First-principles data

Task: estimate the r2SCAN+rVV10 result for Ba2CdCl6 in P21/c.
Answer: computed least direct gap 4.89 eV

Q: What does HSE give for monoclinic SnPbLi2SeS3 in Cm, monoclinic?
A: The computed least direct gap is 2.91 eV, the computed band gap with spin-orbit coupling is 2.05 eV and the computed least direct gap with spin-orbit coupling is 2.16 eV.

Q: What does HSE give for triclinic BP2H5 in P1, triclinic?
A: The computed least direct gap is 4.24 eV and the computed band gap with spin-orbit coupling is 4.04 eV.

Task: estimate the r2SCAN+rVV10 result for monoclinic NbO2 (niobium dioxide) in P21/c, monoclinic.
Answer: computed least direct gap 0.78 eV

Q: What does GW (G0W0@r2SCAN) give for trigonal RbFeS2O8 in P-3, trigonal?
A: The computed least direct gap is 4.42 eV, the computed band gap with spin-orbit coupling is 4.37 eV, the quasiparticle weight at valence top is 0.72 and the quasiparticle weight at conduction bottom is 0.63.

Q: What does HSE give for orthorhombic SrAl2O4 (strontium aluminate) in Pnma, orthorhombic?
A: The computed least direct gap is 6.25 eV and the computed band gap with spin-orbit coupling is 6.25 eV.
In experiments on SrAl2O4 (P21), the band gap is 6.5 eV.

Task: estimate the HSE result for monazite-type yttrium orthophosphate.
Answer: computed least direct gap 7.63 eV and computed band gap with spin-orbit coupling 7.62 eV
In experiments on YPO4 (I41/amd), the optical gap is 8.55 eV (powder, 7 K, exciton peak in VUV luminescence excitation spectrum).

Task: estimate the HSE result for K4Er(P3O9)2Cl·3H2O in P63/m (remark: 4f levels left out).
Answer: computed least direct gap 6.49 eV

Q: What does HSE give for AgAl5S8 in F-43m?
A: The computed least direct gap is 2.41 eV and the computed band gap with spin-orbit coupling is 2.38 eV.

Q: What does HSE give for Sb2S3 in C2/m?
A: The computed least direct gap is 1.61 eV, the computed band gap with spin-orbit coupling is 1.56 eV and the computed least direct gap with spin-orbit coupling is 1.56 eV.
Experimentally, Sb2S3 (Pnma) has a smallest direct gap of 1.72 eV (single crystal, direct, optical absorption). Experimentally, Sb2S3 (orthorhombic stibnite, Pnma) has a band gap of 1.7 eV (single crystal, optical absorption).

Q: What does HSE give for monoclinic NpHI6 in C2/m, monoclinic?
A: The computed least direct gap is 0.59 eV.

Task: estimate the HSE result for chalcopyrite copper iron sulfide.
Answer: computed least direct gap 1.71 eV
Experimentally, CuFeS2 (I-42d) has a smallest direct gap of 0.76 eV (film, spectroscopic ellipsometry).

Task: estimate the HSE result for tetragonal InSbS4 in I-4, tetragonal.
Answer: computed least direct gap 2.78 eV

Q: What does HSE give for triclinic C5H10N2O8Zn in P-1, triclinic?
A: The computed least direct gap is 5.11 eV and the computed band gap with spin-orbit coupling is 5.02 eV.

Q: What does HSE give for Hg4AsI5 in Cmce?
A: The computed least direct gap is 1.83 eV, the computed band gap with spin-orbit coupling is 1.63 eV and the computed least direct gap with spin-orbit coupling is 1.63 eV.

Task: estimate the HSE result for monoclinic cesium aluminum telluride Cs3AlTe3 in P21/c, monoclinic.
Answer: computed least direct gap 3.14 eV, computed band gap with spin-orbit coupling 2.94 eV and computed least direct gap with spin-orbit coupling 2.99 eV